First-principles data

formula & symmetry & case & functional & result & experimental value \\
\hline
NaAlS2 & Pna21 & - & r2SCAN+rVV10 & static relative permittivity 6.8 & - \\
InRe3Se4Br2 & C2/m & - & r2SCAN+rVV10 & ΔH_f -0.55 eV/atom & - \\
Na6SnO5 & No. 107 & - & hybrid DFT (HSE06) & calculated E_g^dir 3.42 eV; calculated band-gap energy (incl. SOC) 3.42 eV; calculated density 3.55 g/cc; decomposition energy (negative if stable) 6 meV/atom & - \\
MDH & No. 31 & - & r2SCAN+rVV10 & E_coh 4.28 eV/atom & Mg(OH)2 (P-3m1): cohesive energy 2005.9 kJ/mol (enthalpy of atomisation at 298 K) \\
aluminium arsenide & - & pressurized to 2 GPa & DFT (PBEsol) & bulk modulus 80 GPa & AlAs (F-43m) at ambient pressure: bulk modulus 74 GPa (X-ray diffraction in a diamond anvil cell) \\
Ag3CuAl8 & No. 21 & (001) plane strained biaxially by +0.8% & EAM (force field) & volume per atom 17.9 A^3/atom & - \\
LiPt2In & No. 225 & - & DFT (r2SCAN) & calculated density 13.70 g/cc; E_coh 4.46 eV/atom; density of states at the Fermi level 0.45 per eV per atom & - \\
LiBAs2 & No. 6 & spin-restricted & DFT (r2SCAN) & shear modulus 37 GPa; modulus of elasticity in tension 91 GPa & - \\